a Pourbaix diagram (r²SCAN, with tabulated energies of ions and oxides) predicts that Ni₂PtGa in P4/mmm, #123 (pH: 7) has a driving force to decompose in water at pH 7 and 1.23 V of 2.45 eV per atom, a share of its atoms other than O and H that dissolve or leave as gas at pH 7 and 1.23 V of 12 % and a volume of the solids with oxygen that it turns into at pH 7 and 1.23 V, over its own of 2.0.